ordered Ba0.5Ca0.5F2 in #141 / r2SCAN with spin–orbit coupling / r2SCAN band gap with spin-orbit coupling: 7.37 eV
SnCrSe4 in #12 / r2SCAN+rVV10 / exfoliation energy: 20.8 meV Å⁻² / exfoliation energy: 83 meV/atom / exfoliation energy from a more stable stacking: 21.8 meV Å⁻² / density of states D(EF) of the free-standing layer: 0.42 per eV per atom / Φ_monolayer: 6.23 eV
Ga2InZr2 in #127 / r2SCAN (remark: metallic, and in good metals electrons carry most of the heat) / Pugh's ratio B/G: 1.56 / speed of sound (longitudinal): 5.32 km s⁻¹ / shear wave velocity: 3.13 km s⁻¹ / average speed of sound: 3.47 km s⁻¹ / Debye temperature (ΘD): 384 K / theoretical minimum κL: 0.89 W/m-K
CuLa2N in #63 / r2SCAN / width of the energy range where the principal components of Re ε differ in sign: 0.00 eV / average interband contribution to Im(ε) in the 800–2500 nm range: 28
CTe2 in #136, at 0.5 GPa / HSE06+D3 / atomic volume: 36.3 Å³/atom
Mo2Ru3Ni in P3m1, (11-20) surface, 8.1 Å film / r2SCAN / surface formation energy: 2.79 J m-2
ordered In0.5Al0.5P0.75As0.25 in #115, +3% uniaxial strain along [110], other dimensions held / GFN1-xTB (tight binding) (remark: without LO-TO splitting) / highest-frequency Γ mode without LO–TO splitting: 352 cm⁻¹
Y6SbAs3P2 in C2/m / r2SCAN / average Y Bader charge: 1.82 e / average Sb Bader charge: -1.67 e / average As Bader charge: -1.82 e / average P Bader charge: -1.90 e
Ga2Pt2PdY in #164 / r2SCAN / N(EF) with SOC: 0.38 per eV per atom
FeMn in #65, -2.4% biaxial strain in the (010) plane / PBEsol (remark: doubtful) / magnetic moment per atom: 0.01 Bohr magnetons per atom
Ge2C in #21 / r2SCAN / ΔHf: 0.11 eV atom⁻¹
SnAl3Ba4 in #25 / r2SCAN / magnetic moment per atom: 0.23 Bohr magnetons per atom
NbAgCs2S4 in #70 / r2SCAN+rVV10 / atomic volume: 31.2 Å³/atom; vs experiment: volume = 32.21 Å³/atom (diffraction)
pyrochlore Ni2Hg2OF6 / r2SCAN+U / magnetic moment per atom: 0.00 Bohr magnetons per atom
Ga3RhCa3 in #12 / r2SCAN / per-atom electron population of the occupied Rh(4d) states: 8.6 / occupied Rh 4d band center relative to the Fermi level: -2.31 eV / per-atom electron population of the occupied Ga(4s) states: 1.4 / occupied Ga 4s band center relative to the Fermi level: -6.18 eV / per-atom electron population of the occupied Ga(4p) states: 2.7 / occupied Ga 4p band center relative to the Fermi level: -1.88 eV
Hf3PdNiAuAl3 in P3, neutral Pd-on-Hf antisite, 27-atom cell / HSE06 / density of states within about 0.4 eV of the Fermi energy: 0.434 states/eV per atom